At the GGA-PBEsol level, AgSrAs (P63/mmc, hexagonal) shows a lowest optical phonon at the zone centre (negative if imaginary) of 52.21 cm⁻¹, a mean linear thermal expansion coefficient at 300 K of 14.97 10⁻⁶/K, a thermal expansion coefficient across the c axis at 300 K of 13.58 10⁻⁶/K, a thermal expansion coefficient along the c axis at 300 K of 17.75 10⁻⁶/K, a mean Grüneisen parameter at 300 K of 1.405 and a heat capacity at constant pressure at 300 K of 74.07 J/(mol K). According to GGA-PBEsol, HT-PtTiGe (Pnma, orthorhombic) has a lowest optical phonon at the zone centre (negative if imaginary) of 60.75 cm⁻¹, a mean linear thermal expansion coefficient at 300 K of 9.164 10⁻⁶/K, a mean Grüneisen parameter at 300 K of 2.026, a heat capacity at constant pressure at 300 K of 71.82 J/(mol K) and an entropy at 298.15 K of 97.44 J/(mol K). According to PET-OMAD-S (machine-learned potential), Al2SrTe4 (I422, tetragonal) has a lowest optical phonon at the zone centre (negative if imaginary) of 37.18 cm⁻¹, a mean linear thermal expansion coefficient at 300 K of 17.77 10⁻⁶/K, a thermal expansion coefficient across the c axis at 300 K of 19.55 10⁻⁶/K, a thermal expansion coefficient along the c axis at 300 K of 14.21 10⁻⁶/K, a mean Grüneisen parameter at 300 K of 1.115 and a heat capacity at constant pressure at 300 K of 168.21 J/(mol K). According to GGA-PBEsol, In2Ga2P3Bi (Cmm2, orthorhombic) has a lowest optical phonon at the zone centre (negative if imaginary) of 43.74 cm⁻¹, a mean linear thermal expansion coefficient at 300 K of 4.919 10⁻⁶/K, a mean Grüneisen parameter at 300 K of 0.598, a heat capacity at constant pressure at 300 K of 184.56 J/(mol K) and an entropy at 298.15 K of 278.48 J/(mol K). In experiments on NbAlO4 (C2/m), the heat capacity is 98.88 J/(mol K) (polycrystal, 273 K, DSC). According to GGA-PBEsol, NbAlO4 (P2/c, monoclinic) has a lowest optical phonon at the zone centre (negative if imaginary) of 153.8 cm⁻¹, a mean electronic relative permittivity of 5.046, a mean linear thermal expansion coefficient at 300 K of 4.323 10⁻⁶/K, a mean Grüneisen parameter at 300 K of 0.899, a heat capacity at constant pressure at 300 K of 106.32 J/(mol K) and an entropy at 298.15 K of 86.16 J/(mol K). According to PET-OMAD-S (machine-learned potential), Sr2PtPd (Fm-3m) has a lowest optical phonon at the zone centre (negative if imaginary) of 58.92 cm⁻¹, a mean linear thermal expansion coefficient at 300 K of 17.96 10⁻⁶/K, a mean Grüneisen parameter at 300 K of 1.715, a heat capacity at constant pressure at 300 K of 100.80 J/(mol K) and an entropy at 298.15 K of 197.84 J/(mol K). In the lab, FeMg2H6 (Fm-3m) shows a linear thermal expansion coefficient of 19.5 10⁻⁶/K (powder, 295 K, high-temperature X-ray diffraction). At the GGA-PBEsol level, FeMg2H6 (Fm-3m, cubic) shows a lowest optical phonon at the zone centre (negative if imaginary) of 222.1 cm⁻¹, a mean linear thermal expansion coefficient at 300 K of 17.71 10⁻⁶/K, a mean Grüneisen parameter at 300 K of 1.645, a heat capacity at constant pressure at 300 K of 107.55 J/(mol K) and an entropy at 298.15 K of 89.109 J/(mol K). As measured, BeO (P63mc) has a heat capacity of 25.8 J/(mol K) (300 K, 99.5% BeO) and a standard entropy of 14 J/(mol K) (298.15 K, evaluated compilation). According to GGA-PBEsol, β-BeO has a lowest optical phonon at the zone centre (negative if imaginary) of 180.9 cm⁻¹, a heat capacity at constant pressure at 300 K of 26.28 J/(mol K) and an entropy at 298.15 K of 14.840 J/(mol K).